Computed values

formula, space group, case, functional, remark, result, measured
tin tetraborate, #31, Sb substituting for Sn, r2SCAN with HSE06 band edges, further charges may be stable, ZPL energy for hole capture by the 0 charge state 3.24 eV; relaxation energy for hole capture in charge state 0 1.13 eV; mean phonon energy ħω for hole capture at q = 0 81 meV; lower bound on the HR factor for hole capture at charge 0 13.8; classical hole capture barrier (q = 0) 0.99 eV; emission peak energy for radiative hole capture in charge state 0 2.12 eV, -
CaScPt2Zn, I-4m2, -, r2SCAN meta-GGA, -, ⟨ε2^inter⟩ (800–2500 nm) 25, -
C20H10F2N2O2, #2, -, r2SCAN+rVV10, -, dE_g/dP -38.7 meV/GPa; calculated dE_g/d ln V 0.49 eV; calculated volume deformation potential of the minimum direct band gap 0.46 eV; K 12.5 GPa, -
Hf2BN, #63, -, r2SCAN meta-GGA, -, calculated VBM–CBM gap 0.0 eV, -
PdAgAuSn2, #129, -, r2SCAN meta-GGA, -, calculated band gap with SOC 0.00 eV, -
Mg2PaN3, Immm, -, r2SCAN meta-GGA, -, density-of-states mass of conduction electrons 3.2 m_e; Nc at 300 K 1.4e+20 cm^-3; CB1–CB2 separation 0.57 eV; mh* 0.74 m_e; density-of-states mass md* for holes 1.7 m_e; effective valence band density of states (300 K) 5.6e+19 cm^-3, -
CaBiCoO5, P21/c, -, r2SCAN+U, -, principal component of the electric field gradient at the calcium site 3.91 ×10²¹ V/m²; (Vxx − Vyy)/Vzz at the Ca site 0.99; absolute value of the nuclear quadrupole coupling constant of calcium 3.86 MHz; highest Ca NQR frequency 0.740 MHz; principal component of the electric field gradient at the bismuth site 22.9 ×10²¹ V/m²; (Vxx − Vyy)/Vzz at the Bi site 0.87, -
Ag2HgSiSSe3, #8, -, MACE-MPA-0 (machine-learned potential), -, V/N 26 Å^3/atom, -
Sb3O4Cl, #13, -, r2SCAN meta-GGA, -, elastic constant C44 15.6 GPa; elastic constant C55 17.2 GPa; elastic constant C66 14.3 GPa; elastic constant C15 7.7 GPa; elastic constant C25 1.1 GPa; elastic constant C35 3.8 GPa, -
MgP2, #64, positive charge carriers (holes), HSE06+SOC, -, Seebeck coefficient α for a doping density of 1e+18/cm³ at 900 K 625 μV K⁻¹; Seebeck coefficient α for a doping density of 1e+19/cm³ at 900 K 428 μV K⁻¹; Seebeck coefficient α for a doping density of 1e+20/cm³ at 900 K 241 μV K⁻¹; Seebeck coefficient α for a doping density of 1e+21/cm³ at 900 K 114 μV K⁻¹, -
orthorhombic LaScO3, Pnma, -, "r2SCAN+U, at the ground state's structure", -, estimated EC − E_5d(Ce³⁺) 0.01 eV, -
P4/mmm FePd(001) on Pnnm FeP2(101), -, -, r2SCAN+rVV10, -, shortest interfacial contact distance 2.30 angstrom; interfacial dipole -0.70 eV, -
Mg3ZnO4, Cmmm, -, r2SCAN shifted to the HSE06 gap, -, direct absorption edge (α = 1 μm⁻¹) 5.73 eV; calculated absorption onset relative to the band gap 0.43 eV; direct absorption edge (α = 10 μm⁻¹) 6.18 eV; α_direct at λ = 589 nm 0.00 per μm; maximum theoretical PV efficiency for a 0.5-micrometer-thick absorber (direct absorption only) 0.0 %, -
HfIr6Al5, #71, -, r2SCAN meta-GGA, -, mean atoms-in-molecules (AIM) charge on Hf 1.83 e; mean atoms-in-molecules (AIM) charge on Ir -2.15 e; mean atoms-in-molecules (AIM) charge on Al 2.21 e, -
TaCo2Ni, #123, -, r2SCAN meta-GGA, -, incompressibility 251 GPa, -
Cs2KYBr6, #123, P4/mmm order with 33% unlike pairs, HSE06 hybrid DFT, -, calculated VBM–CBM gap 3.7 eV, -
Sr4MgSi2N6, Fddd, electrons, r2SCAN+SOC, -, Seebeck coefficient α for a doping density of 1e+18/cm³ at 600 K -468 μV K⁻¹; Seebeck coefficient α for a doping density of 1e+19/cm³ at 600 K -275 μV K⁻¹; Seebeck coefficient α for a doping density of 1e+20/cm³ at 600 K -125 μV K⁻¹; Seebeck coefficient α for a doping density of 1e+21/cm³ at 600 K -69 μV K⁻¹, -
LaMg2Ni9, #166, -, r2SCAN meta-GGA, -, lanthanum phonon band centre 111 1/cm; magnesium phonon band centre 227 1/cm; nickel phonon band centre 184 1/cm, -
MgNi3B2, #181, electrons in the conduction band, r2SCAN+SOC, "The undoped crystal's own electrons and holes change the coefficient by 10 μV/K or more up to 10²¹ per cm³ at 300 K, up to 10²¹ at 600 K and up to 10²¹ at 900 K, and the second set's often at heavier doping and lower temperature too. Those values, of which some even have their sign reversed, hang on the overlap, and on giving electrons and holes the same relaxation time. r2SCAN can close a real gap", Seebeck coefficient α for a doping density of 1e+18/cm³ at 300 K 28 μV K⁻¹; Seebeck coefficient α for a doping density of 1e+19/cm³ at 300 K 28 μV K⁻¹; Seebeck coefficient α for a doping density of 1e+20/cm³ at 300 K 26 μV K⁻¹; Seebeck coefficient α for a doping density of 1e+21/cm³ at 300 K -1 μV K⁻¹, -
Ba8CuIn2, C2/m, "(100) surface, ending in half a plane of Cu over Ba", r2SCAN meta-GGA, -, surface energy 0.4 J/m2, -
BiCuSe2, Pnma, -, r2SCAN+rVV10, -, absolute value of the nuclear quadrupole coupling constant of copper 1.77 MHz; highest Cu NQR frequency 0.896 MHz, -
Cd7HgSe8, #156, -, HLE16, -, calculated width of the largest electronic gap close to EF 1.304 eV; calculated ε(lowest unoccupied) − ε(highest occupied) 1.304 eV, -
Pb3MnBr8, C222, -, r2SCAN+U+rVV10, -, conduction-band effective mass along c 0.24 m_e; electron effective mass along the a axis 0.28 m_e; effective electron mass in the b direction 1.9 m_e, -
Ni3Se4O10Cl2, #12, -, r2SCAN+U, -, n(Ni 3d) per atom summed over filled states 8.2; normalized first moment of the occupied Ni 3d projected density of states about the VBM -2.82 eV; n(Se 4p) per atom summed over filled states 2.1; normalized first moment of the occupied Se 4p projected density of states about the VBM -5.04 eV; n(Cl 3p) per atom summed over filled states 5.6; normalized first moment of the occupied Cl 3p projected density of states about the VBM -2.34 eV, -
EuCdSn(0001) surface, #186, "outermost layer Cd, subsurface Sn and, on the other side, outermost layer Eu, subsurface Sn", r2SCAN meta-GGA, -, average surface energy of the two slab faces 0.75 J/m2; mean tensile surface stress averaged over in-plane directions 0.3 N/m, -
β-cristobalite SiO2, I-42d, "+2.4% biaxial strain in the (100) plane, other dimensions held", DFT-LDA, -, me* 0.69 m_e, "SiO2 (amorphous): electron mass 0.5 m_e (film, tunnelling effective mass, thermally grown thin oxide, Fowler-Nordheim tunnelling)"
Ba2Sr2Pd, #123, -, r2SCAN meta-GGA, -, electronic density of states at the Fermi level N(EF) 0.78 per eV per atom, -
WC-type HfS, P-6m2, -, r2SCAN meta-GGA, -, absolute value of the nuclear quadrupole coupling constant of sulfur 2.66 MHz; highest S NQR frequency 1.33 MHz, -
Rb4H2ClF, #10, -, r2SCAN+rVV10, -, average Bader volume of Rb 29.8 Å3; average Bader volume of H 21.7 Å3; average Bader volume of Cl 36.1 Å3; average Bader volume of F 20.9 Å3, -
Sr2IrCu3Ga4, #115, "neutral Cu vacancy (4-fold site), 30-atom cell, from the pure elements", PET-OMAD-S (machine-learned potential), -, formation enthalpy 0.4 eV, -
monoclinic zinc molybdate, -, -1.5% biaxial strain in the (100) plane, PET-OMat-S (machine-learned potential), without LO-TO splitting, highest Γ-point phonon frequency 805 1/cm, "unstrained ZnMoO4 (P2/c): highest zone-centre phonon 878 cm⁻¹ (powder, FT-Raman)"
CaMg2Rh3O8, R3m, -, r2SCAN meta-GGA, -, magnetization M 0.0 μB/atom, -